Simulation summary

Task: estimate the r2SCAN result for Sr2LuTaO6 in P21/c.
Answer: volume per atom 13.8 Å³/atom

Q: What does r2SCAN give for Pb2Zn6Se4Te3S in Fmm2?
A: The volume per atom is 27.8 Å³/atom.

Q: What does r2SCAN give for Ag16BiMg7O32 in I-4?
A: The volume per atom is 11.7 Å³/atom.

Q: What does r2SCAN+rVV10 give for Rb4OTe in Cmcm?
A: The volume per atom is 34.9 Å³/atom.

Q: What does vdW-DF2 give for La3CuO2S3 in Pnma?
A: The volume per atom is 21.0 Å³/atom.
Experiment gives it a volume of 19.20 Å³/atom (diffraction).

Q: What does PBEsol give for MoNiCuAl in P4mm?
A: The volume per atom is 12.6 Å³/atom.

Task: estimate the r2SCAN result for CaGe2S4 in Pnma.
Answer: volume per atom 24.3 Å³/atom

Task: estimate the r2SCAN+rVV10 result for GaSi2Sb in Pm.
Answer: volume per atom 24.2 Å³/atom